D022 tantalum trialuminide, under 9 GPa by DFT-PBE → atomic volume 15.0 Å³ per atom; vs observed: TaAl3 (I4/mmm) at ambient pressure: volume = 15.75 Å³/atom (293 K, diffraction)
Ta₂Ni₂H₃ (Pmc2₁) by DFT-r2SCAN → atomic volume 9.2 Å³ per atom
w-indium nitride, under 5 GPa by MACE-MPA-0 (machine-learned potential) → atomic volume 15.5 Å³ per atom; vs observed: InN (P63mc) at ambient pressure: volume = 15.39 Å³/atom (diffraction)
MoCu (P4/mmm) by PET-MAD-S 1.6 (machine-learned potential) → atomic volume 13.7 Å³ per atom
TlAgTa₂O₆ (Imm2) by DFT-r2SCAN → atomic volume 14.7 Å³ per atom
GaBNP (P3m1) by DFT-PBEsol → atomic volume 11.7 Å³ per atom
NaLiI₂ (I-42d) by DFT-r2SCAN → atomic volume 38.2 Å³ per atom
CoAlO₃ (R3c), without spin polarization by r2SCAN+U → atomic volume 8.5 Å³ per atom
In2GaP3 (I-4m2) by PBE+D3 → atomic volume 24.2 Å³ per atom
CaScZrN₃ (P3m1) by DFT-r2SCAN → atomic volume 12.7 Å³ per atom
Fe₂RuIr (I4/mmm) by DFT-r2SCAN → atomic volume 13.2 Å³ per atom
wurtzite-stannite Ag₂HgSnS₄ by r2SCAN+rVV10 → atomic volume 24.3 Å³ per atom
HfZrSn2S8 (C2/m) by DFT-r2SCAN → atomic volume 23.7 Å³ per atom
CaICl (Pnma) by r2SCAN+rVV10 → atomic volume 28.0 Å³ per atom
Mo₂Cl₉ (P1) by r2SCAN+U+rVV10 → atomic volume 25.4 Å³ per atom
3R-ZrCl2 (R3m) by vdW-DF-cx → atomic volume 21.3 Å³ per atom; vs observed: volume = 21.33 Å³/atom (diffraction)
HfTaTi₂N₄ (I-4m2) by DFT-PBEsol → atomic volume 10.2 Å³ per atom
Ba₂CuO₂Cl (R-3m) by DFT-PBEsol → atomic volume 24.2 Å³ per atom; vs observed: volume = 24.99 Å³/atom (diffraction)
Lu₃B₁₆ (Amm2) by DFT-r2SCAN → atomic volume 10.2 Å³ per atom
CoNiCu (P3m1) by PET-OMat-S (machine-learned potential) → atomic volume 11.1 Å³ per atom
rock salt zirconium nitride (Fm-3m) by DFT-PBEsol → atomic volume 11.8 Å³ per atom; vs observed: volume = 11.99 Å³/atom (diffraction)
γ-TiCu (P4/nmm) by DFT-r2SCAN → atomic volume 14.1 Å³ per atom; vs observed: volume = 14.22 Å³/atom (diffraction)
antimony oxybromide (SbOBr) (P2₁/m) by r2SCAN+D4 → atomic volume 24.9 Å³ per atom
Rh₃Pt₇H₂ (R-3m) by DFT-r2SCAN → atomic volume 12.8 Å³ per atom